- Ag5Zn6Ga in Immm: DFT-r2SCAN bulk modulus B_0 100 GPa
- Sr3Au2Zn4 in C2/m: DFT-r2SCAN bulk modulus B_0 46 GPa
- CsUO3Cl in P2_1/m: DFT-r2SCAN bulk modulus B_0 25 GPa
- Ca3Ag2Au2 in Cmmm: DFT-r2SCAN bulk modulus B_0 47 GPa
- C16H20Gd2O20S2 in P-1: r2SCAN+rVV10 bulk modulus B_0 29 GPa
- rock-salt BaTe in Fm-3m: DFT-r2SCAN bulk modulus B_0 31 GPa [experiment: bulk modulus = 29.4 GPa]
- Mn4In4Se5S5 in Cm: r2SCAN+rVV10 bulk modulus B_0 40 GPa
- SrO6Br2 in C2/c: DFT-HSE06 bulk modulus B_0 28 GPa
- Ti4TaMo3Al2 in P4mm: MACE-MPA-0 (machine-learned potential) bulk modulus B_0 145 GPa
- PtCoGeSi in P4mm: MACE-MPA-0 (machine-learned potential) bulk modulus B_0 174 GPa
- Ca2CN2F2 in P-3m1: DFT-PBEsol bulk modulus B_0 80 GPa
- Rh5AuGa4 in P4/mmm: DFT-r2SCAN bulk modulus B_0 204 GPa
- fluorite-type NiSi2: DFT-r2SCAN bulk modulus B_0 163 GPa
- Ba2TaN3 in C2/c: DFT-r2SCAN bulk modulus B_0 66 GPa
- Y6PtAs2S3 in C2/m: DFT-r2SCAN bulk modulus B_0 84 GPa
- C12H14N4S2 in P-1: r2SCAN+rVV10 bulk modulus B_0 12 GPa
- NaCrW2O8 in P2/c: r2SCAN+U bulk modulus B_0 105 GPa
- NaCuS in P6_3/mmc: PET-MAD-S 1.6 (machine-learned potential) bulk modulus B_0 52 GPa
- Y5Ni2In4 in Pbam: DFT-r2SCAN bulk modulus B_0 71 GPa
- BaIrSnO6 in P312: DFT-HSE06 (remark: not the ground state) bulk modulus B_0 92 GPa
- Ti3Nb3Bi2 in R32: DFT-r2SCAN bulk modulus B_0 136 GPa
- Mg3AuIn in Pm-3m: DFT-r2SCAN bulk modulus B_0 61 GPa
- V4Rh5Pt4 in I4/m: DFT-r2SCAN bulk modulus B_0 253 GPa
- KCu2VSe4 in Ama2: DFT-r2SCAN bulk modulus B_0 24 GPa